Compound & Space group & System & Functional & Remark & Result & experiment \\
\hline
PtSe2/MoSi2N4 heterobilayer & - & - & HSE06 with r2SCAN's spin-orbit shift & - & calculated E_g(MoSi2N4) 2.40 eV; calculated E_g(PtSe2) 1.74 eV & - \\
monoclinic Sc8Ag2Al & C2/m, #12 & - & DFT (r2SCAN) & - & average Bader charge of Sc 0.84 e; average Bader charge of Ag -2.12 e; average Bader charge of Al -2.35 e & - \\
monoclinic TlNbOBr4 & C2, #5 & neutral O monovacancy (V_O), O-rich & r2SCAN+rVV10 & - & unrelaxed defect formation energy 6.06 eV; change in total magnetic moment 2 μB & - \\
orthorhombic Ca2PdSi3 & Fmmm, #69 & - & DFT (r2SCAN) & - & density of states at the Fermi energy 0.34 per eV per atom & - \\
monoclinic Ca2MnRhO6 & C2/m, #12 & - & r2SCAN+U & - & atomic volume 10.9 Å³/atom & - \\
Al6C3N2 & R-3m & Co substituting for Al (next to 3 C), 1 in 18 & B3LYP & doubtful & calculated largest eigenvalue gap in the neighborhood of the Fermi level 0.592 eV; total spin moment per cell 2 μB & - \\
KLuO2 & R-3m & - & an estimate of Ce³⁺'s light (PBEsol ΔSCF and a learned potential's force constants) & - & estimated ΔE_Stokes(Ce³⁺) 0.19 eV; est. emission FWHM per band (Ce³⁺ doublet, 300 K) 189 meV & - \\
cementite (Fe3C) & - & - & BLYP & - & m_spin(Fe) 1.89 μB & - \\
Sc2S & P4/nmm & - & DFT (r2SCAN) & - & calculated VBM–CBM gap 0.00 eV & - \\
hexagonal LaYCo8B2 & P6/mmm, #191 & - & DFT (r2SCAN) & - & convex hull distance ΔE_hull 83 meV/atom; crystal binding energy relative to isolated atoms 5.01 eV/atom; crystallographic density D_x 7.93 g/cm3 & - \\
tetragonal Cs2PaI5Cl & I4mm, #107 & - & r2SCAN+rVV10 & - & abs(C_Q) for Cl 1.81 MHz; highest Cl NQR frequency 0.903 MHz & - \\
Ir3ZnIn2 & P4/mmm & - & DFT (r2SCAN) & - & worst-axis ρ_0λ 26.9 ×10⁻¹⁶ Ω m² & - \\
monoclinic Zr2TiRh4As4 & Pm, #6 & - & DFT (r2SCAN) & - & heat of formation -0.92 eV/atom & - \\
monoclinic Ca3B2S6 & C2/c, #15 & electrons & r2SCAN + spin-orbit coupling & - & thermoelectric power at 300 K and a carrier density of 1e+18 cm⁻³ -635 uV/K; thermoelectric power at 300 K and a carrier density of 1e+19 cm⁻³ -437 uV/K; thermoelectric power at 300 K and a carrier density of 1e+20 cm⁻³ -244 uV/K; thermoelectric power at 300 K and a carrier density of 1e+21 cm⁻³ -87 uV/K & - \\
Zr2CoSi2 & Immm & - & PET-OMat-S (machine-learned potential) & - & VRH shear modulus G 95.25 GPa; E_Hill 235.5 GPa; polycrystalline Poisson's ratio ν (Hill average) 0.236; longitudinal acoustic velocity (polycrystalline average) 6.677 km s⁻¹; v_t (polycrystal) 3.925 km s⁻¹; Debye temperature Θ_D from the average sound velocity 514.2 K & - \\
2H-WS2 & P63/mmc & -1.5% uniaxial strain along [1-100] & r2SCAN+D3(BJ) & without LO-TO splitting & highest phonon wavenumber at q = 0 (without LO–TO splitting) 446 cm^-1 & WS2 (P63/mmc): highest zone-centre phonon = 438 cm⁻¹ (at 300 K, by infrared reflectance, on a pressed pellet) \\
BaFeCr2O8 & P-1 & - & r2SCAN+U & - & elastic tensor component C44 31.9 GPa; elastic tensor component C55 29.2 GPa; elastic tensor component C66 26.5 GPa; elastic tensor component C14 5.7 GPa; elastic tensor component C15 -3.1 GPa; elastic tensor component C16 -0.1 GPa & - \\
cubic AgSnBi & P-43m, #215 & - & hybrid DFT (HSE06) & - & DOS near E_F (about ±0.4 eV) 0.452 states/eV per atom & - \\
orthorhombic Nb2WO7F & Cmmm, #65 & - & r2SCAN+U & - & average atomic basin volume of niobium from Bader analysis 8.8 Å³; average atomic basin volume of tungsten from Bader analysis 9.3 Å³; average atomic basin volume of oxygen from Bader analysis 13.1 Å³; average atomic basin volume of fluorine from Bader analysis 12.7 Å³ & - \\
junction between GaAs and AlP1−xSbx (x = 0.1875) on a (110) GaAs substrate & - & - & HSE06 + spin-orbit coupling & - & conduction band offset ΔE_c (positive if lower in GaAs) -0.151 eV; valence band offset ΔE_v (positive if lower in AlP0.8125Sb0.1875) 0.441 eV; calculated E_g(GaAs) 1.304 eV; calculated E_g(AlP0.8125Sb0.1875) 1.595 eV & - \\
orthorhombic BaAu2As4 & Fddd, #70 & - & r2SCAN+rVV10 & - & effective electron mass in the c direction 0.12 m0; effective mass of electrons along the crystallographic a axis 0.18 m0; conduction-band effective mass along b 1.6 m0 & - \\
monoclinic Ni3PdSi4(100) slab & P2_1/m, #11 & Si termination above Ni2Pd (out of Ni2Pd2) and Si and, on the other side, Pd (out of Ni2Pd2) termination above Si & DFT (r2SCAN) & - & mean specific surface energy 2.10 J/m2; average tensile surface stress (τ_11 + τ_22)/2 2.3 N/m & - \\
orthorhombic Zn2CrN3 & Cmc2_1, #36 & at 300 K & DFT (r2SCAN) & - & 50% thermal conductivity accumulation frequency at 100 nm grain size 86 cm^-1; 90% thermal conductivity accumulation frequency at 100 nm grain size 170 cm^-1 & - \\
hexagonal Ca2Mg3Cd & P6_3/mmc, #194 & - & DFT (r2SCAN) & - & σ_abs/V for a small spherical nanoparticle in water at λ = 400–700 nm 27 μm²/μm³; σ_abs/V for a small spherical nanoparticle in water at λ = 700–1350 nm 3.2 μm²/μm³ & - \\
monoclinic Y6PdP2Se3 & C2/m, #12 & - & DFT (r2SCAN) & - & real part of the dielectric function at 633 nm 1.2; ε_2 at 633 nm 4.2 & - \\
CsTmCdTe3 & Cmcm & - & r2SCAN and r2SCAN+rVV10 & - & static relative permittivity 11.7 & - \\
LaPuCd2Sb2O2 & P4mm & - & r2SCAN shifted to the HSE06 gap & - & RI at 589 nm (polarization ⊥ c) 3.51; refractive index n in the crystallographic c direction at λ = 589 nm 3.49 & - \\
trigonal Rb3CaPb2F9 & P-3m1, #164 & - & r2SCAN shifted to the HSE06 gap + spin-orbit coupling & - & energy at which direct absorption first reaches 1 per micrometre 4.44 eV; calculated absorption edge offset above E_g 0.00 eV; energy at which direct absorption first reaches 10 per micrometre 4.70 eV; coefficient of direct absorption for 589 nm light 0.00 per μm; theoretical maximum power conversion efficiency of a 0.5 μm thick solar cell from direct absorption 0.0 % & - \\
tetragonal Mg4Pd15Te & P4/mmm, #123 & - & DFT (r2SCAN) & - & Te-site V_zz 8.54 ×10²¹ V/m²; quadrupole asymmetry parameter for tellurium 0.00 & - \\
hexagonal LaP & P6_3/mmc, #194 & - & hybrid DFT (HSE06) & - & calculated direct gap E_g^dir 0.57 eV & - \\
CaCu2O4 & Pbcm & - & DFT (r2SCAN) & - & elastic tensor component C11 110 GPa; elastic tensor component C12 34.6 GPa; elastic tensor component C13 44.3 GPa; elastic tensor component C22 133 GPa; elastic tensor component C23 57.2 GPa; elastic tensor component C33 280 GPa & - \\
tetragonal Ga2GeTe & I-42d, #122 & Te antisite on the Ga site (Te_Ga), in the growth that favours it most & r2SCAN+rVV10 with HSE06 band edges & - & formation energy at the VBM for charge state +2 2.59 eV; formation energy at the VBM for charge state +1 2.29 eV; formation energy at the VBM for charge state 0 2.46 eV; formation energy at the VBM for charge state -1 3.01 eV & - \\